DFT results

| Formula | Symmetry | Case | Method | Remark | Result | measured |
|---|---|---|---|---|---|---|
| BaAu3Al2 intermetallic | Cmcm, orthorhombic | - | r²SCAN | - | ε2^inter(0.5 eV) 62; ε2^inter(0.75 eV) 45; ε2^inter(1 eV) 35; ε2^inter(1.25 eV) 25; ε2^inter(1.5 eV) 20; ε2^inter(2 eV) 15 | - |
| Pd5Sb2Te2 | C2/m, monoclinic | Sb-121 Mossbauer data | r²SCAN | - | Sb Mössbauer shift δ (w.r.t. InSb) -0.48 mm/s; quadrupolar coupling constant at the Sb nucleus -2.65 mm/s; main component Vzz of the EFG tensor at Sb 6.04 ×10²¹ V/m²; antimony electric field gradient (EFG) asymmetry parameter 0.40 | - |
| scandium tantalum niobium carbide (ScTaNb2C4) | P2/m, monoclinic | - | r²SCAN | - | 46 component of the elastic stiffness tensor in Voigt notation 26.5 GPa | - |
| potassium sodium rhodium chloride (KNaRhCl6) | P312, trigonal | - | r2SCAN+rVV10 | - | energy above the ground-state hull 84 meV atom⁻¹; E_coh 3.11 eV atom⁻¹; density ρ 2.55 g/cm3 | - |
| K7O2Br3 | I4/mmm, tetragonal | - | r2SCAN+rVV10 | - | formation energy -1.60 eV atom⁻¹ | - |
| CsC2N2Br | R-3m, rhombohedral | - | TASK | doubtful | directionally averaged hole effective mass (harmonic mean) 3.933 m_e | - |
| barium sulfide (Ba2S3) | I41md, tetragonal | - | r2SCAN+rVV10 | - | energy above the ground-state hull 39 meV atom⁻¹; E_coh 4.69 eV atom⁻¹; density ρ 4.33 g/cm3 | density = 4.13 g/cm³ (single crystal, X-ray density, X-ray diffraction) |
| anatase-type SnO2 | - | - | r²SCAN | - | Bader partial charge averaged over Sn sites 2.62 e; Bader partial charge averaged over O sites -1.31 e | - |
| hafnium nickel silicide (Hf2Ni2Si3) | Cmcm, orthorhombic | - | r²SCAN | metallic, and in good metals electrons carry most of the heat | ratio of bulk to shear moduli (K/G) 1.77; longitudinal acoustic velocity 5.84 km s⁻¹; shear wave velocity 3.32 km s⁻¹; mean sound velocity vm 3.69 km s⁻¹; Debye characteristic temperature 452 K; glass limit of κ_lat 1.2 W m⁻¹ K⁻¹ | - |
| a-SiO2–GeO2–Al2O3 (64.5 mol% SiO2, 26.2 mol% GeO2, 9.3 mol% Al2O3) | - | - | r2SCAN+rVV10 | a learned potential made the glass; this method failed its lab check; its conductivities tend to be low | κAF at room temperature 0.773 W m⁻¹ K⁻¹; α(300 K) 0.438 mm²/s | - |
| strontium bismuth copper sulfide (SrBi3CuS6) | Pmc21, orthorhombic | temperature: 300 K | r²SCAN | - | cubic-to-harmonic force ratio in percent at classical thermal displacements 21; percent 4-phonon contribution to τ⁻¹ of heat-carrying phonons 16; coherences' conductivity κC as a percentage of total lattice thermal conductivity 35 | - |
| CuTeSeCl | P21/c, monoclinic | temperature: 300 K | r2SCAN+rVV10 | - | median heat-carrier speed in the most thermally conductive direction 1.4 km s⁻¹; median phonon scattering time for heat-carrying modes in the direction of best heat conduction 17 ps | - |
| lanthanum gold indium germanide (La2Au4InGe3) | P-4m2, tetragonal | - | r²SCAN | - | 400–700 nm absorption cross section per volume of a sphere in water in the small-particle limit 15 μm²/μm³; 700–1350 nm absorption cross section per volume of a sphere in water in the small-particle limit 6.1 μm²/μm³ | - |
| Zn4Te3Se | P-43m, cubic | - | GW (G₀W₀@r2SCAN) | - | calculated smallest direct gap 2.38 eV; quasi-particle pole strength at the valence band top 0.78; QP renormalization factor Z_CBM 0.80; calculated SOC-corrected band gap 2.14 eV; calculated lowest direct energy gap with spin–orbit effects 2.14 eV | - |
| silver bismuth oxide (Ag4Bi2O5) | Pnna, orthorhombic | - | r²SCAN | - | max. phonon frequency 610 1/cm; average phonon wavenumber 226 1/cm; Debye temperature θD from the average phonon frequency 433 K; widest gap in the phonon density of states 12 1/cm; zero-point energy correction 42.0 meV atom⁻¹; cV(298 K) 0.257 J/(g K) | - |
| A15 Cr3Si | - | (110) biaxial strain, ε = -3.6% | rSCAN | - | density of states within about 0.2 eV of the Fermi energy 0.624 states/eV per atom | - |
| orthorhombic BaSi2 | Pnma | +1.5% uniaxial strain along [001], other dimensions held | GGA-PBEsol | - | lowest zone-center optical phonon frequency (negative if imaginary) 53.71 1/cm | - |
| molybdenum telluride (MoTe2) | P-6m2, hexagonal | Te(Mo) center, Wyckoff site 2h, x = 1/3, y = 2/3, z = 0.32, optimal growth conditions for forming this defect | r2SCAN+rVV10 with HSE06 band edges | - | E_form (EF at midgap) 3.11 eV | - |
| Ta2V5 intermetallic | I4/mmm, tetragonal | - | PET-OMAD-S (machine-learned potential) | - | elastic stiffness constant C11 235.9 GPa; elastic stiffness constant C12 139.8 GPa; elastic stiffness constant C13 135.5 GPa; elastic stiffness constant C33 238.3 GPa; elastic stiffness constant C44 -6.39 GPa | - |
| Sc5Ir2Sn4 intermetallic | Pbam, orthorhombic | - | r²SCAN | - | free-carrier plasma frequency 3.46 eV; root mean square (RMS) electron velocity on the Fermi surface 4.82 ×10⁵ m/s; product of resistivity and mean free path 21.6 ×10⁻¹⁶ Ω m²; smallest principal plasma frequency 1.54 eV; largest intraband plasma frequency 4.85 eV; resistivity scaling figure of merit ρλ for the best axis 12.4 ×10⁻¹⁶ Ω m² | - |
| ScAgSSe | R-3m | - | GGA-PBEsol | - | lowest zone-center optical phonon frequency (negative if imaginary) 66.48 1/cm | - |
| CuZnPd2Pt4Mg8 | P2/m, monoclinic | - | GGA-PBEsol | - | atomic volume 15.5 Å3/atom | - |
| Lu2NbVO8 | C2 | at 1.5 GPa | r²SCAN | - | median photon energy of the optical transitions 7.673 eV | - |
| BiSb3S4Te2 | Cm, monoclinic | +1% [010] uniaxial strain | r2SCAN+D3(BJ) | - | atomic volume 27.6 Å3/atom | - |
| cesium tin lead antimonide (Cs4SnPbSb4) | I222, orthorhombic | - | HSE06 | - | density ρ 4.568 g/cm3; average nearest-neighbor distance ⟨dNN⟩ 3.300 angstrom; unit-cell parameter a 7.628 angstrom; b lattice parameter 8.178 angstrom; c lattice constant 15.67 angstrom; average nearest-neighbor distance around Sn (CN = 4) 2.846 angstrom | - |
| BaSr4Mg intermetallic | P4/mmm, tetragonal | - | r²SCAN | - | magnetic moment at the Ba site 0.09 μ_B; magnetic moment at the Mg site -0.08 μ_B | - |
| ZnCu2GeTe2S2 | C2, monoclinic | electrons as charge carriers | r2SCAN + spin-orbit coupling | The undoped crystal's own electrons and holes change the coefficient by 10 μV/K or more up to 10¹⁸ per cm³ at 600 K and up to 10¹⁹ at 900 K, and the second set's often at heavier doping and lower temperature too. Those values hang on the gap, and on giving electrons and holes the same relaxation time. r2SCAN usually makes a gap too narrow. HSE06 gives these bands a gap of 0.93 eV | largest ratio of power factor to scattering time at room temperature 5.3 ×10¹⁰ W/(m K² s); largest ratio of power factor to scattering time at 600 K 15 ×10¹⁰ W/(m K² s); largest ratio of power factor to scattering time at 900 K 25 ×10¹⁰ W/(m K² s) | - |
| silver indium bismuth iodide (Ag2InBiI6) | R3, rhombohedral | keeping the K2InBiI6 lattice | HSE06 | - | calculated minimum direct energy gap 2.622 eV; directionally averaged hole effective mass (harmonic mean) 0.597 m_e | - |
| MgTiPd2Al2 intermetallic | P-3m1, trigonal | - | r²SCAN | - | net magnetization 0.00 μB per atom | - |
| Ag9BS6 | P1, triclinic | - | r2SCAN shifted to the HSE06 gap | - | n(589 nm) at 23° from the a axis 3.09; RI at 589 nm (vibration direction 56° from b) 3.12; n at 589 nm along the indicatrix axis 17° from the crystallographic c axis 3.23 | - |
| La2Ga3Al5 | P-4m2 | - | r²SCAN | - | free-carrier plasma energy without interband screening 4.69 eV; lowest of the three principal unscreened plasma energies 4.47 eV; lowest-energy plasmon 13.53 eV; plasmonic figure of merit −ε′/ε″ at 633 nm 0.24; αs (opaque sample) 35 %; luminous transmittance T_lum for a 10 nm thin film 18 % | - |
| SrC2-I | - | - | HSE06 | - | atomic volume 19.1 Å3/atom | volume = 19.09 Å³/atom (diffraction) |